First-principles data

Formula, Symmetry, Case, Theory, Volume [Å³ per atom], experiment
GeHgSb2, I-42d, -, DFT-PBEsol, 31.1, -
Mg3Rh2Zn, Cmmm, -, DFT (r2SCAN), 15.3, -
SrPrCuSe2S, Cmcm, -, DFT (r2SCAN), 24.8, -
B2 CoSc, -, -, DFT (r2SCAN), 15.4, volume 15.55 Å³/atom (diffraction)
O22V9, P2_1/m, -, r²SCAN+U, 12.3, -
AuGeSr, P-6m2, -, DFT-PBEsol, 24.2, -
NbNi3, Pmmn, -3% uniaxial strain along [100], r²SCAN+rVV10, 11.8, unstrained NbNi3 (Pmmn): volume 12.32 Å³/atom (diffraction)
CoNi2, P-3m1, -, DFT (r2SCAN), 10.6, -